Calculated properties

tetragonal CuMoSbO6 (space group P42nm) was studied in r2SCAN+U, where its magnetization M equals 0.0 Bohr magnetons per atom.

VSTe (space group P3m1) was studied in r2SCAN+rVV10, where its magnetization M equals 0.5 Bohr magnetons per atom.

Within r2SCAN, MoRuP (space group Pnma) is found to have a magnetization M of 0.0 Bohr magnetons per atom.

Measurements on TiFeCoSi (F-43m) find a saturation moment per atom of 0.3108 μB (magnetometry). tetragonal TiFeCoSi (space group I-4m2) was studied in PBEsol, where its magnetization M equals 0.2 Bohr magnetons per atom.

cubic CeRh2 (space group Fd-3m) was studied in r2SCAN, where its magnetization M equals 0.2 Bohr magnetons per atom.

Within r2SCAN, trigonal Ni2Ga3 (space group P-3m1) is found to have a magnetization M of 0.0 Bohr magnetons per atom.

Within r2SCAN+rVV10, rhombohedral Li2Ca5As2S3 (space group R-3m) is found to have a magnetization M of 0.0 Bohr magnetons per atom.

Within r2SCAN+U, monoclinic Li2Mo(PO4)2 (space group Cc) is found to have a magnetization M of 0.2 Bohr magnetons per atom.

Within r2SCAN, monoclinic La5Au3 (space group C2/m) is found to have a magnetization M of 0.1 Bohr magnetons per atom.

rhombohedral Sc2BS (space group R-3m) was studied in r2SCAN, where its magnetization M equals 0.0 Bohr magnetons per atom.

Within r2SCAN, orthorhombic La2MnScSe5 (space group Cmc21) is found to have a magnetization M of 0.0 Bohr magnetons per atom.

tetragonal Fe2Pd9Te (space group P4/mmm) was studied in r2SCAN, where its magnetization M equals 0.0 Bohr magnetons per atom.

Within HSEsol, cubic Li3Bi (space group Fm-3m) is found to have a magnetization M of 0.0 Bohr magnetons per atom.

hexagonal MnNiAs (space group P-62m) was studied in r2SCAN, where its magnetization M equals 0.0 Bohr magnetons per atom.

Within PBEsol, tetragonal FeCoAl (space group I4mm) (in the unit cell of FeCoGa) is found to have a magnetization M of 1.1 Bohr magnetons per atom.

CsCrGe2Br8 (space group P-3) was studied in r2SCAN+U+rVV10, where its magnetization M equals 0.2 Bohr magnetons per atom.

trigonal RaPb2 (space group P-3m1) was studied in r2SCAN, where its magnetization M equals 0.0 Bohr magnetons per atom.

monoclinic Y4Fe4Ga (space group C2/m) was studied in r2SCAN, where its magnetization M equals 0.0 Bohr magnetons per atom.

Within r2SCAN+rVV10, triclinic PtSc2S4 (space group P-1) is found to have a magnetization M of 0.0 Bohr magnetons per atom.

Within HISS, rhombohedral Co3Zn4 (space group R-3m) is found to have a magnetization M of 0.8 Bohr magnetons per atom.

A (001)-oriented film of CsHg2GaSe4 (~9 Å thick, indexed on the ordered crystal's axes, outermost Hg replaced by Cu) was studied in PBEsol, where its magnetization M equals 0.1 Bohr magnetons per atom.

Rb2AgTaTe4 (space group Fddd) was studied in r2SCAN+rVV10, where its magnetization M equals 0.0 Bohr magnetons per atom.

Within r2SCAN, cubic MgRh2Ge (space group Fm-3m) is found to have a magnetization M of 0.0 Bohr magnetons per atom.

orthorhombic GdPdZn2Al (space group Imm2) was studied in HSE06, where its magnetization M equals 1.5 Bohr magnetons per atom.